Calculated properties

At the r²SCAN level, In3Ir2Ca2Ge in Cm, monoclinic shows an absorptive part of the interband relative permittivity at 0.5 eV of 54, an absorptive part of the interband relative permittivity at 0.75 eV of 34, an absorptive part of the interband relative permittivity at 1 eV of 27, an absorptive part of the interband relative permittivity at 1.25 eV of 22, an absorptive part of the interband relative permittivity at 1.5 eV of 21 and an absorptive part of the interband relative permittivity at 2 eV of 13.

At the HSE level, HgSn2Pb2S5 in Cm, monoclinic ((001) in-plane biaxial strain of +1%) shows a longest S bond length in the first coordination shell of 3.193 Å and a strain along the (001) plane normal of -0.761 %.

At the r²SCAN+rVV10 level, Np2HgBr8 in C2/m, monoclinic shows an electron effective mass m_e* along the b direction of 3.8 m0 and a m_e* (11° from c*) of 17 m0.

According to r²SCAN, CuY2La in P4mm, tetragonal has a density of states at the Fermi level of 0.87 per eV per atom.

At the r²SCAN level, RhZnCsF6 in Imma, orthorhombic shows a cesium electric field gradient (V_zz) of 1.67 ×10²¹ V/m², a quadrupole asymmetry parameter for cesium of 0.30, an unsigned quadrupole coupling constant (QCC) of Cs of 0.139 MHz, a maximum cesium nuclear quadrupole resonance (NQR) frequency of 0.029 MHz, a zinc electric field gradient (V_zz) of -3.80 ×10²¹ V/m² and a quadrupole asymmetry parameter for zinc of 0.04.

According to r²SCAN, IrAgAsO6 in P-31c, trigonal has a maximum integrated spin magnetization within an atomic sphere of 0.72 μ_B.

According to HSE06 with spin–orbit coupling, In0.4375Al0.375Ga0.1875Sb/In0.875Ga0.125As0.25Sb0.75 on InAs0.4375Sb0.5625(001) (remark: a layer has next to no gap) has a conduction band offset of the second layer with respect to the first layer of -0.699 eV, a valence band offset of the first layer with respect to the second layer of -0.080 eV, a computed band gap of the first layer of 0.750 eV and a computed band gap of the second layer of -0.029 eV.

According to r²SCAN, PdCoCrSrP3 in Pnnm, orthorhombic has a volume per atom of 17.6 Å^3/atom.

According to r²SCAN+rVV10 with HSE06 band edges, substitutional I on the Te site in Nb2SiTe4 in P2_1/c, monoclinic (4e position (0.12, 0.73, 0.88), grown under conditions most conducive to this defect) has a defect formation enthalpy with the Fermi energy at midgap of 1.52 eV.

According to HSE06+BSE, PtHfSi in F-43m, cubic (at p = 7.5 GPa) has a BSE refractive index at 589 nm of 4.381.

At the r²SCAN+U+rVV10 level, V(BF4)2 in C2/m shows a density of 2.96 g/cm3 and a decomposition energy ΔE_d (compound minus competing phases) of 37 meV/atom.

According to r²SCAN+rVV10, C8H14Cl5InN6O3 in P-1, triclinic has a nearest-neighbour In–O distance of 2.35 Å.

Experimentally, CuGaS0.5Se1.5 (alloy, I-42d) at ambient pressure has a band gap of 1.87 eV (experimental value quoted from Samanta). According to evGW0@r²SCAN, Cu2Ga2Se3S in C2 (at 4 GPa) has a computed smallest direct gap of 1.399 eV.

At the LDA level, Li2CN2 (lithium cyanamide) in I4/mmm, tetragonal shows a frequency of the lowest Γ-point optical mode (negative values denote imaginary frequencies) of 294.6 1/cm, a mean high-frequency relative permittivity of 2.835, a directionally averaged long-wavelength refractive index of 1.684 and a signed birefringence (n_ε − n_ω) of 0.462.

According to HSE, substitutional Al on the Zn site adjacent to substitutional Al on the Zn site in InGaZnO4 (IGZO) in P2/m, monoclinic (ordered alloy phase) (remark: shallow levels aren't counted) has an only thermodynamically stable charge state of 2 e.

At the r²SCAN level, Sn3TiO8 in Immm, orthorhombic shows a m_e* along a of 0.81 m0, an electron effective mass m_e* along the b direction of 2.0 m0 and an electron effective mass along [001] of 2.3 m0.

At the r²SCAN+U level, BaNi2As2O8 in R-3, rhombohedral (300 K) shows a κ_L along a in a single 100 nm grain of 3.6 W/m-K, an intragrain lattice thermal conductivity along b for a grain size of 100 nm of 3.6 W/m-K and a single-grain lattice thermal conductivity κ_l (c axis, 100 nm grain) of 1.3 W/m-K.

According to r²SCAN+rVV10, HfS2/MoTeS bilayer has a binding energy per unit area of 15.6 meV/Å^2, a d_int of 3.32 Å and a dipole-induced potential step at the interface of -0.00575 eV.

According to r²SCAN+U, CrLi5Br8 in Cmmm, orthorhombic has an electron effective mass along [001] of 2.0 m0 and a m_e* along a of 2.3 m0.

According to r²SCAN, Pt2LaGe in Pnma, orthorhombic has a La 5d PDOS at E_F (states/eV/La atom) of 0.31, a La 4f PDOS at E_F (states/eV/La atom) of 0.037, a Pt 5d PDOS at E_F (states/eV/Pt atom) of 0.13, a Ge 4s PDOS at E_F (states/eV/Ge atom) of 0.021 and a Ge 4p PDOS at E_F (states/eV/Ge atom) of 0.25.

At the r²SCAN+rVV10 level, MgSb6S8I4 in P-1 shows an iodine 5p band centre (filled states only, valence band top at zero) of -1.52 eV.

According to r²SCAN+rVV10, ZrBaN2 in P4/nmm, tetragonal (ε_[001] = +1.5%, uniaxial) has a volume per atom of 18.2 Å^3/atom.

At the HSE level, La2O2Te (lanthanum oxytelluride) in P-3m1, trigonal shows an E_form of -3.08 eV atom⁻¹.

According to r²SCAN+rVV10, C10H8Br2CdN2 in Pban, orthorhombic has a number of 2p electrons per nitrogen atom in filled states of 3.6, a nitrogen 2p band centre (filled states only, valence band top at zero) of -4.41 eV, a number of 1s electrons per hydrogen atom in filled states of 0.7, a hydrogen 1s band centre (filled states only, valence band top at zero) of -5.98 eV, a number of 4d electrons per cadmium atom in filled states of 10 and a cadmium 4d band centre (filled states only, valence band top at zero) of -6.76 eV.

According to r²SCAN+U, MoLaO3 in Pnma, orthorhombic (temperature: 300) (remark: without scattering by spins) has a r2SCAN+U Boltzmann-transport lattice thermal conductivity κ_l along the highest-κ direction at room temperature of 5.43 W/m-K, a r2SCAN+U BTE mean phonon thermal conductivity at room temperature neglecting phonon-isotope scattering of 5.31 W/m-K, an a-axis lattice thermal conductivity κ_lat at room temperature (r2SCAN+U, phonon BTE) of 5.30 W/m-K, a b-axis lattice thermal conductivity κ_l at room temperature from Boltzmann transport theory at the r²SCAN+U level of 5.05 W/m-K and a phonon thermal conductivity in the c direction at room temperature from the BTE with r2SCAN+U force constants of 5.43 W/m-K.

According to r²SCAN, EuPtIn in Pnma has a computed E_gap with SO coupling of 0.00 eV.

According to HSE, Cd4RbP3 in R-3m, rhombohedral has a computed direct gap E_g^dir of 0.60 eV, a computed E_gap with SO coupling of 0.57 eV and a computed smallest direct gap including spin–orbit coupling (SOC) of 0.57 eV.

At the r²SCAN level, Na12MgZn12In4Ge16 in I-43m shows a ratio of the second-largest to the largest principal plasma energy of 1, a total solar absorptance of a smooth, flat surface of 43 %, a luminous transmittance in daylight (10 nm film) of 27 %, a Q_LSP (−ε′/ε″) at 633 nm of 0.19, a reflectance (633 nm) of 58 % and a 633 nm reflectivity contrast between light polarizations of 0 points.

At the PET-OMat-S (machine-learned potential) level, In4Al2NAs5 in P3m1 (at 4.5 GPa) shows a volume per atom of 23.5 Å^3/atom.

At the GGA-PBEsol level, AlInSc2N4 in R3m, rhombohedral ((0001) in-plane biaxial strain of +2.25%) shows a computed smallest direct gap of 1.716 eV.

According to GGA-PBEsol, HfSnSi2O8 in C2/m, monoclinic has a static ε_r of 17.0.

According to PET-OMat-S (machine-learned potential), PtNi3 in P63/mmc has an E_form of -0.05 eV atom⁻¹.